Calculations on Mn4WCr3Mo4Si4 (P-43m) with SevenNet-l3i5 (machine-learned potential) yield a volume of 13 Å³/atom.

With HSE06, we obtain for InAuTi4C2 (P-6m2) a density of states within about 0.4 eV of the Fermi level of 0.440 states/eV per atom.

With PBEsol, we obtain for PdF3 (R-3c) (biaxially strained by +1.2% in the (10-10) plane) a volume of 13 Å³/atom. As measured, unstrained PdF3 (R-3c) has a volume of 12.78 Å³/atom (diffraction).

With PET-OMAD, anharmonic (SCPH), on a structure that the potential relaxed and DFT didn't, we obtain for NiHf3O (Cmcm) (temperature: 300) a lowest static frequency in the superlattice at 300 K by SCPH in a learned potential of 39 cm⁻¹, a static frequency of the softest mode that doubles the cell at 300 K by SCPH in a learned potential of 39 cm⁻¹, an anharmonicity σ, with zero-point motion, at 300 K by SCPH in a learned potential of 0.25, a vibrational free energy at 300 K by SCPH in a learned potential of -18.9 meV per atom, a temperature from which it is stable by SCPH in a learned potential of 0.0 K and an anharmonicity σ, without zero-point motion, at 300 K by SCPH in a learned potential of 0.24.

With r2SCAN shifted to the HSE06 gap, we obtain for Ba2GeO4 (Pna21) a refractive index at 589 nm (along a) of 1.88, a refractive index at 589 nm (along b) of 1.84 and a refractive index at 589 nm (along c) of 1.84. As measured, Ba2GeO4 (orthorhombic, Pnma) has a refractive index of 1.83 (at 589 nm, least principal value) and a refractive index of 1.87 (at 589 nm, greatest principal value).

Calculations on NpLi7Se6 (R3) with r²SCAN yield a hole mass (in the ab plane) of 6.2 m_e and a hole mass (along c) of 1.3 m_e.

With PBEsol, we obtain for Cu4AgLi5 (Cmmm) a lowest optical phonon at the zone centre (negative if imaginary) of 59.79 cm⁻¹.

With r2SCAN+rVV10, we obtain for the RuSi(110) [P213]/SiO2(10-11) [P3221] interface, lattice match 2 a shortest distance across of 1.67 Å.

Calculations on Ag2PtCa5 (Pbam) with r²SCAN yield a permittivity at 633 nm (ε1) of -9.9 and a permittivity at 633 nm (ε2) of 8.4.

With LDA+U, we obtain for ScLuSb (I4/mmm) a calculated band gap of 0.0 eV.

Calculations on ZnMgSi2As4 (I-4) with r²SCAN yield a hydrostatic bulk modulus of 70.9 GPa.

Calculations on CdAl2Se2S2 (C2) with r²SCAN yield an energy above hull of 4 meV/atom, a cohesive energy of 3.81 eV/atom and a density of 3.78 g/cm³.